1. ω-Ti, external pressure of 3 GPa: PBEsol average volume per atom 16.0 Å³/atom; vs measured: Ti (P63/mmc) at ambient pressure: volume 17.66 Å³/atom (diffraction)
2. rhombohedral La2H5 [#166], wavelength: 633, thickness: 10: r2SCAN+rVV10, from the optical spectrum Drude plasma frequency 2.14 eV
3. antifluorite Rb2Se: LDA theoretical min. direct gap 1.982 eV
4. AgPdF6 [P-1]: r²SCAN average volume per atom 13.3 Å³/atom; vs measured: volume 13.19 Å³/atom (diffraction)